Formula  Space group  Functional  Equilibrium volume at 300 K (r2SCAN + phonons) [Å³ per atom]  measured
wurtzite MgTe  P63mc  r2SCAN+rVV10, at 300 K with vibrations  33.63  volume = 32.42 Å³/atom (diffraction)
Sc6IrO12  R-3, rhombohedral  r2SCAN, at 300 K with vibrations  11.43  -
La3B2N4  Immm, orthorhombic  r2SCAN, at 300 K with vibrations  14.40  -
Th3N4  R-3m, rhombohedral  r2SCAN, at 300 K with vibrations  17.15  volume = 16.96 Å³/atom (diffraction)
Rb2Li2SiO4  P-1, triclinic  r2SCAN, at 300 K with vibrations  14.57  -